{"formula": "CsBiAsF7", "sg": "P1", "xc": "PBE0", "net magnetic moment μ [μB per atom]": 0.0}
{"formula": "LiYSe2", "sg": "R-3m, No. 166", "xc": "DFT (PBEsol)", "modulus of rigidity (Hill average) [GPa]": 28.24, "modulus of elasticity (Hill average) [GPa]": 70.22, "elastic tensor component C11 [GPa]": 99.92, "elastic tensor component C12 [GPa]": 27.55, "elastic tensor component C13 [GPa]": 23.35}
{"formula": "Cs4HgBiP", "sg": "R3m, No. 160", "xc": "DFT (PBE)", "E_form [eV atom⁻¹]": -0.4}
{"formula": "cubic potassium silicofluoride", "sg": "Fm-3m, No. 225", "expt.": "volume 14.99 Å³/atom (diffraction)", "xc": "r2SCAN+rVV10", "mean atomic volume [A^3/atom]": 14}
{"formula": "Ba2MnOF5", "sg": "Cmmm, No. 65", "xc": "r2SCAN+U", "mean atomic volume [A^3/atom]": 15}
{"formula": "RbCeNi2As2", "sg": "P-3m1", "xc": "DFT (PBEsol)", "square-wire resistivity ρ (w = 8 nm, T = 300 K) [uOhm cm]": 35.3}
{"formula": "Pt2Ga3", "sg": "P-3m1, No. 164", "case": "+0.75% biaxial strain in the (0001) plane", "expt.": "unstrained Pt2Ga3 (P-3m1): volume 15.95 Å³/atom (diffraction)", "xc": "PET-MAD-S 1.6 (machine-learned potential)", "mean atomic volume [A^3/atom]": 17}
{"formula": "YGe3", "sg": "Cmcm", "xc": "DFT (PBE)", "E_form [eV atom⁻¹]": -0.5}
{"formula": "La2SbI2", "sg": "P-3m1, No. 164", "xc": "vdW-DF-cx", "crystallographic density D_x [g/cc]": 5.66, "Fermi-level density of states [per eV per atom]": 0.39}
{"formula": "NaFePdF6", "sg": "P312, No. 149", "xc": "DFT (r2SCAN)", "crystallographic density D_x [g/cc]": 4.09, "energy relative to competing phases [meV per atom]": 32, "E_coh [eV atom⁻¹]": 3.97}
{"formula": "InBNSb", "sg": "R3m, No. 160", "xc": "PET-OMAD-S (machine-learned potential)", "bulk elastic modulus [GPa]": 96}
{"formula": "Rb2K2Al3F13", "sg": "P2/m, No. 10", "xc": "r2SCAN+rVV10", "E_form [eV atom⁻¹]": -3.6}